First-principles data

According to hybrid DFT (HSE06), ScInGaN3 in P3m1 has a calculated smallest direct gap of 3.013 eV.
At the GW (G₀W₀@PBEsol) level, rock-salt MgS in Fm-3m (+3% uniaxial strain along [110], other dimensions held) shows a calculated smallest direct gap of 4.757 eV.
At the hybrid DFT (HSE06) level, ordered Bi2S1.5Te1.5 in P2/m shows a calculated smallest direct gap of 0.515 eV. As measured, Bi2S1.5Te1.5 (alloy, R-3m) has a band gap of 0.2 eV (ARPES at 10-80 K).
According to PBE0, zinc-blende aluminum phosphide has a calculated smallest direct gap of 4.906 eV. When it is measured, the smallest direct gap is 3.58 eV (zincblende, 300 K).
According to hybrid DFT (HSE06), a freestanding sheet of SeTeW in P6_3mc (2 ML) has a calculated smallest direct gap of 1.412 eV.
According to GW (G₀W₀@LDA), zinc-blende indium phosphide (under biaxial strain of +1.5% in the (001) plane, other dimensions fixed) has a calculated smallest direct gap of 1.012 eV. When unstrained InP (sphalerite, F-43m) is measured, the band gap is 1.35 eV (at Γ).
At the HSE06@PBE level, CaF2 (calcium fluoride) in Fm-3m (under biaxial strain of +2% in the (111) plane, other dimensions fixed) shows a calculated smallest direct gap of 9.521 eV. Experiment gives unstrained CaF2 (Fm-3m) a smallest direct gap of 12.1 eV (far-UV reflectance).
According to PBE0, rock-salt SrS in Fm-3m has a calculated smallest direct gap of 4.613 eV. Experimentally, it has a smallest direct gap of 4.83 eV (NaCl structure, 2 K, at X).
According to DFT (r2SCAN), Al4Se3S in P3m1 (+3% biaxial strain in the (0001) plane) has a calculated smallest direct gap of 2.110 eV.
At the WC level, N2ScY in P4/nmm (remark: doubtful: the gap is so narrow that the bands may be crossed or inverted) shows a calculated smallest direct gap of 0.024 eV.
At the DFT (r2SCAN) level, Ge2N4Si in I-42d shows a calculated smallest direct gap of 3.247 eV.
According to LDA (VWN), Pb2CdSTe2 in P-3m1 has a calculated smallest direct gap of 0.605 eV.